Computed values

r2SCAN+rVV10 gives MnCoPt2 (P4/mmm) an energy of formation of -0.42 eV per atom.
EAM (force field) predicts that dhcp elemental silver (initial space group P63/mmc) has a volume of 17.1 Å³ per atom. Measurements on it find a volume of 18.04 Å³/atom (diffraction).
r2SCAN0 gives B1 sodium bromide an energy of formation of -1.87 eV per atom. Measurements on it find a formation enthalpy of -361 kJ/mol (cubic, 298 K).
DFT (PBEsol) predicts that Ag2AlGaTe4 (I-4) has a hole mass (harmonic mean over directions) of 0.159 m_e.